DFT results

compound  symmetry  lab value  functional  vibrational entropy at 50 K [J/(mol K)]  vibrational entropy at 100 K [J/(mol K)]  vibrational entropy at 200 K [J/(mol K)]  vibrational entropy at 298 K [J/(mol K)]  vibrational entropy at 600 K [J/(mol K)]  vibrational entropy at 1000 K [J/(mol K)]
lanthanum aluminum iridium oxide LaAlIrO6  P-31c, #163  -  r2SCAN  14.4  45.9  111.6  170.1  302.4  411.3
monoclinic O2Tc  -  -  r2SCAN  1.5  8.1  27.9  46.8  90.3  126.3
W  Im-3m  standard entropy = 33.5 J/(mol K) (bcc, 298 K)  r2SCAN  2.0  9.6  23.2  32.3  49.3  61.9
Ba2O8Si3  P2_1, #4  Ba2O8Si3 (P21/c): standard entropy = 61.7 cal/(mol K) (298 K)  r2SCAN  27  81  178  256  436  586
mercury beryllium selenide HgBeSe2  Pna2_1, #33  -  r2SCAN  26.4  59.2  107.6  141.6  207.2  257.2
Al2F2O8P2Sr  P2_12_12_1, #19  -  r2SCAN  12  46  136  220  422  596
Sr3N2  R-3  -  r2SCAN  16.0  51.5  112.5  156.0  238.5  301.5
Cs2CuF6K double perovskite  -  -  r2SCAN  44  119  238  322  486  612
C12H8CdN10S2  Aea2, #41  -  r2SCAN+rVV10  69  172  327  452  772  1089
Al5As2PSe3  Pmm2, #25  -  r2SCAN  32  97  216  306  484  620
dysprosium vanadium oxide DyVO4  I4_1/a, #88  DyVO4 (I41/amd): standard entropy = 148.3 J/(mol K) (298.15 K, adiabatic calorimetry)  r2SCAN  6.6  27.6  74.4  114.0  201.6  273.6
cubic NiP2  -  NiP2 (C2/c): standard entropy = 73.3 J/(mol K) (298 K)  r2SCAN  1.2  9.0  33.9  56.4  103.5  140.4